Calculated properties

Cu15Al4Ge in No. 123 by r2SCAN meta-GGA -> copper 3d occupation number per atom 9.7, occupied Cu 3d band centre relative to E_F -3.54 eV, aluminum 3p occupation number per atom 2.7, occupied Al 3p band centre relative to E_F -4.15 eV, germanium 4s occupation number per atom 1.6, occupied Ge 4s band centre relative to E_F -9.20 eV
NdB6 in No. 221 by r²SCAN+D4 -> formation energy per atom -0.55 eV per atom [measured: formation enthalpy -327 kJ/mol (at 298 K)]
YScO3 in No. 73, v_Y center, 8d: 0.25, 0.03, 0 by HSE06 hybrid DFT (remark: further charges may be stable) -> trap level E_t − E_v (+/2+) 0.87 eV, trap depth E_c − E_t (+/2+) 4.77 eV, trap level E_t − E_v (0/+) 1.16 eV, trap depth E_c − E_t (0/+) 4.48 eV, trap level E_t − E_v (−/0) 1.80 eV, trap depth E_c − E_t (−/0) 3.84 eV
Sb4Se3S3 in P21/m, neutral Sb vacancy, site 2e at 0.68 0.25 0.53, Sb-rich by r²SCAN+rVV10 -> formation energy without structural relaxation 3.38 eV, ΔM_tot 1 μB
Ba3Ge2P4 in No. 15 by r²SCAN+rVV10 -> atomic volume 29.1 Å³ per atom
Ba2ZrTiO6 in No. 225, Eu_Ba center by r²SCAN with HSE06 band edges -> ZPL position for hole capture by a center of charge 0 2.06 eV, Franck–Condon relaxation energy on hole trapping by the 0 charge state 0.48 eV, peak emission energy E_em for hole capture at charge 0 (if radiative) 1.58 eV
HfGe2O6 in No. 15, H_i center, at the defect's most favorable μ limit by r²SCAN with HSE06 band edges -> formation energy at the VBM for charge state +1 -2.69 eV, formation energy at the VBM for charge state -1 5.65 eV
ReFe2Ni in P4/mmm, at 2.5 GPa by PET-OMat-S (machine-learned potential) (remark: doubtful: it relaxed to a cell whose proportions differ from the given one's by over 8%) -> minimum optical phonon frequency ω_min at the Γ point (imaginary modes negative) 125.3 cm^-1
AgAuAl2Te4 in No. 82 by r²SCAN + SOC -> SOC-induced split-off energy of the valence band 0.51 eV, magnitude of the valence-band spin splitting 24 meV, valence-band linear Rashba/Dresselhaus spin-splitting coefficient 0.41 eV Å, spin splitting Δ_CB 0.00 meV, conduction-band spin-splitting coefficient α 0.16 eV Å
Ba3CaSb2O9 in P-3m1 by r2SCAN meta-GGA -> bulk modulus B 127 GPa
C26H26Br2O2P2 in P-1 by r²SCAN+rVV10 -> electron effective mass along a direction 6° from [001] 2.7 m_0, electron effective mass at 4° from the normal to the ac plane 3.4 m_0, m_e* at 5° from a 20 m_0
Cs2WO4 in No. 62 by r²SCAN shifted to the HSE06 gap -> E_onset (direct absorption, α = 1/μm) 6.66 eV, calculated optical absorption onset relative to E_g 0.26 eV, E_onset (direct absorption, α = 10/μm) 6.73 eV, α_dir(589 nm) 0.00 per μm, ideal solar cell efficiency for a 0.5 μm thick absorber with direct absorption only 0.0 %
Sr2Ru3O8 in No. 12 by r2SCAN meta-GGA -> site magnetic moment (max.) 1.06 μB, magnetisation μ_0M 0.00 T, energy of the lowest non-ferromagnetic order relative to the ferromagnetic state -75 meV per magnetic atom
Cs(NH3)OH in C2/m by HSE06 hybrid DFT -> calculated band gap 5.49 eV
ZnCd2HgS3Se in No. 6 by HSE06 hybrid DFT -> mean Cd–neighbor distance (4 nearest neighbors) 2.563 Å, mean Zn–neighbor distance (4 nearest neighbors) 2.430 Å
Na2TlNp3Te6 in C2/m by r²SCAN+rVV10 -> formation energy per atom -1.22 eV per atom